DFT results

According to HSE06 with spin–orbit coupling, positive charge carriers (holes) in potassium tetrabromozincate (space group P21) has a Seebeck coefficient at 300 K (doping 1e+18 per cm³) of 579 μV/K, a Seebeck coefficient at 300 K (doping 1e+19 per cm³) of 382 μV/K, a Seebeck coefficient at 300 K (doping 1e+20 per cm³) of 197 μV/K and a Seebeck coefficient at 300 K (doping 1e+21 per cm³) of 69 μV/K. At the r²SCAN+rVV10 with HSE06 band edges level, Au(001) on ZnF2(110) (rutile structure) shows an electron barrier of 1.36 eV. At the r²SCANh level, Li2NiO2F (space group C2/m) shows a largest atomic moment of 0.88 μB, a magnetisation of 0.00 T and a lead of parallel spins over the best other order of -2 meV per magnetic atom. At the r²SCAN+rVV10 level, Sb2F13 (space group P-1) shows a magnetisation of 0.056 T and a spin polarisation at Fermi level of -100 %. At the DFT-r2SCAN level, V4Cr3Co (space group Pmmm) shows a reflectance (450 nm) of 59 %, a reflectance (550 nm) of 56 %, a reflectance (633 nm) of 55 % and a reflectance (650 nm) of 54 %. According to r²SCAN with HSE06 band edges, niobium replacing silicon in Be2Si2As3P (space group C2) has a unpaired electrons (charge +1) of 0.00, a unpaired electrons (charge 0) of 1 and a unpaired electrons (charge -1) of 2. According to DFT-r2SCAN, KTaO3 (space group Pm-3m) (started as P4mm) (remark: doubtful: the cell's symmetry or starting geometry may have kept it from a lower structure) has a lowest optical phonon at the zone centre (negative if imaginary) of -26.71 cm⁻¹. At the DFT-r2SCAN level, V2W2Al (space group C2/m) shows a mean Bader basin volume (V) of 12.0 Å³, a mean Bader basin volume (W) of 18.7 Å³ and a mean Bader basin volume (Al) of 12.2 Å³. At the r²SCAN+U level, a (100)-oriented surface of MnNbF6 (space group Fm-3m) (outermost layer F, subsurface MnNbF4) shows an outer atoms move out from slab middle (F) of 0.04 Å. According to DFT-r2SCAN, Rh4IrIn5 (space group P4/mmm) has a volume of 17 Å³ per atom. According to r²SCAN+U and HSE06, NiS3O9 (space group Cc) (remark: signs depend on the cell's orientation) has a piezoelectric stress coefficient (e31) of 0.07 C/m², a piezoelectric stress coefficient (e32) of -0.16 C/m², a piezoelectric stress coefficient (e33) of -0.04 C/m² and a piezoelectric stress coefficient (e35) of -0.10 C/m². At the DFT-r2SCAN level, Ba3Ag2 (space group R-3) shows a magnetisation of 0.015 T and a spin polarisation at Fermi level of 9 %. At the DFT-HSE06 level, wolframite-type magnesium tungstate shows a theoretical band gap of 4.9 eV. When it is measured, the band gap is 4.95 eV (77 K, excitation threshold of thermally stimulated luminescence). At the r²SCAN+rVV10 level, La2YAs3 (space group I4/mmm) shows an interband ε2 (3 eV) of 9.1 and an interband ε2 (5 eV) of 8.2. According to DFT-PBE, chromium(II) chloride (space group Pnnm) has a lattice constant a of 6.392 Å, a lattice constant b of 7.091 Å and a lattice constant c of 3.402 Å. In the lab, CrCl2 (Pnnm) shows a = 6.624, b = 5.974, c = 3.488 Å (X-ray powder diffraction, on the paper's own axes). At the r²SCAN with HSE06 band edges level, niobium replacing carbon in 4H-silicon carbide (Wyckoff position 2a (0, 0, 0.19)) shows a zero phonon line (electron capture at charge +2) of 1.61 eV and an emission peak if radiative (electron capture at charge +2) of 1.50 eV. According to HSE06 with spin–orbit coupling, conduction electrons in CuIn3P2Te2 (space group P-4m2) has a Seebeck coefficient at 600 K (doping 1e+18 per cm³) of -272 μV/K, a Seebeck coefficient at 600 K (doping 1e+19 per cm³) of -115 μV/K and a Seebeck coefficient at 600 K (doping 1e+20 per cm³) of -80 μV/K. According to DFT-PBEsol, the (100) surface of MgLaSn (space group I4/mmm) (4.5 Å film) has a density of states within about 0.2 eV of the Fermi level of 0.829 states/eV per atom. According to r²SCAN and HSE06, copper(II) iodate (space group P21) has a largest shear thickness coupling k2 of 30.7 %, a largest clamped film e31f of 0.42 C/m² and a largest harvesting figure of 1.8 GPa. At the r²SCAN with spin–orbit coupling level, electrons in SrGeF6 (space group R-3) shows a Seebeck coefficient at 300 K (doping 1e+18 per cm³) of -435 μV/K, a Seebeck coefficient at 300 K (doping 1e+19 per cm³) of -242 μV/K and a Seebeck coefficient at 300 K (doping 1e+20 per cm³) of -85 μV/K. According to DFT-r2SCAN, Sc2Mo4Ni3C3 (space group C2/c) has a states at the Fermi level of 0.68 per eV per atom. At the r²SCAN+rVV10 level, SrAuSb (space group P-6m2) shows a mean Bader basin volume (Sr) of 20.1 Å³, a mean Bader basin volume (Au) of 31.1 Å³ and a mean Bader basin volume (Sb) of 33.2 Å³. According to DFT-r2SCAN, SrGeRuO5 (space group C2/c) (at 300 K) has a lattice thermal conductivity within one 100 nm grain (a) of 4.0 W/(m K), a lattice thermal conductivity within one 100 nm grain (b) of 3.5 W/(m K) and a lattice thermal conductivity within one 100 nm grain (c) of 3.6 W/(m K). According to PBEsol+DMFT at 600 K with a fixed double counting, Hf2Mo2C3 (space group C2/m) has a magnetic ions' share of the states at the poorer edge of the gap by DMFT, taken as 0 if there is no gap or a wide band sets it of 0.00 %.